First-principles data

crystal & symmetry & system & functional & bulk modulus [GPa] & observed \\
\hline
MgSn2PbTe4 & P2/m & on the lattice of MgSn2CdTe4 & BEEF-vdW & 48 & - \\
orthorhombic PbNa$_{2}$Br$_{4}$ & Cmmm, orthorhombic & - & r²SCAN+rVV10 & 16 & - \\
Sc2GaAl2 & Amm2 & - & DFT-r2SCAN & 87 & - \\
orthorhombic AlNi$_{2}$Gd$_{2}$ & Immm, orthorhombic & - & DFT-r2SCAN & 91 & - \\
Y2PtGeSi & C2/m & - & DFT-r2SCAN & 103 & - \\
triclinic LaNbO$_{6}$Te & P$\bar{1}$, triclinic & - & DFT-r2SCAN & 92 & - \\
rhombohedral SnIn$_{2}$Au$_{4}$Ca & R$\bar{3}$m, rhombohedral & - & PET-OMat-S (machine-learned potential) & 60 & - \\
rhombohedral InCaGe$_{2}$Te$_{4}$ & R$\bar{3}$m, rhombohedral & - & DFT-r2SCAN & 47 & - \\
C14 Laves phase Ni$_{2}$U & - & - & DFT-r2SCAN & 147 & - \\
orthorhombic Ga$_{3}$Sc$_{4}$Ge & Pmm2, orthorhombic & - & MACE-MPA-0 (machine-learned potential) & 76 & - \\
Fe2As & P4/nmm & - & r²SCAN, Reuss's bound, as under hydrostatic pressure & 109 & bulk modulus 168.6 GPa (high-pressure synchrotron X-ray diffraction) \\
orthorhombic NdBC & P2$_{1}$2$_{1}$2$_{1}$, orthorhombic & - & DFT-r2SCAN & 114 & - \\
orthorhombic Ag$_{2}$SrBSe$_{4}$ & I222, orthorhombic & - & DFT-r2SCAN & 56 & - \\
trigonal Zr$_{2}$Hf$_{2}$C$_{3}$Cl$_{2}$ & P$\bar{3}$m1, trigonal & - & r²SCAN+D4 & 75 & - \\
orthorhombic CuPd$_{6}$V$_{2}$ & Fmmm, orthorhombic & - & DFT-r2SCAN & 177 & - \\
orthorhombic Fe$_{3}$O$_{5}$B & Pbam, orthorhombic & - & r²SCAN+U & 173 & - \\
hexagonal Ga$_{2}$Ni$_{3}$Mg & P6$_{3}$/mmc, hexagonal & - & DFT-r2SCAN & 132 & - \\
tetragonal Au$_{4}$PdY$_{5}$ & P4/mmm, tetragonal & - & DFT-r2SCAN & 95 & - \\
monoclinic Pb$_{2}$Mg$_{2}$K$_{3}$Cs & Pm, monoclinic & - & DFT-PBEsol & 12 & - \\
TaWMo4 & Cmmm & - & DFT-r2SCAN & 271 & - \\
tetragonal Ba$_{2}$Sb & I4/mmm, tetragonal & - & r²SCAN+rVV10 & 26 & - \\
rhombohedral Rh$_{2}$ZrHfP$_{2}$ & R3m, rhombohedral & - & DFT-PBEsol & 177 & - \\
hexagonal Al$_{2}$Fe$_{6}$B & P$\bar{6}$2m, hexagonal & - & DFT-r2SCAN & 153 & - \\
Sc2Cu2P3 & C2/m & - & DFT-r2SCAN & 110 & - \\
tetragonal Ni$_{2}$Th$_{3}$B$_{2}$C$_{3}$ & I4/mmm, tetragonal & - & DFT-r2SCAN & 175 & - \\
Li2MnCl4 & I-4 & - & PET-OMat-S (machine-learned potential) & 13 & - \\
Y3ZnGa3Ge2 & P-62m & - & DFT-r2SCAN & 82 & - \\
Pr5Os2Ag & I4/mcm & - & DFT-PBEsol & 55 & - \\
triclinic Sr$_{2}$B$_{5}$O$_{9}$(OH)·H$_{2}$O & P1, triclinic & - & DFT-r2SCAN & 73 & - \\
tetragonal Rh$_{5}$Hf$_{4}$Y & P4/mmm, tetragonal & - & DFT-r2SCAN & 159 & - \\
orthorhombic Ga$_{8}$Rh$_{3}$Tm$_{3}$ & Immm, orthorhombic & - & DFT-r2SCAN & 108 & - \\
AgTe & P-3m1 & - & r²SCAN+rVV10 & 29 & - \\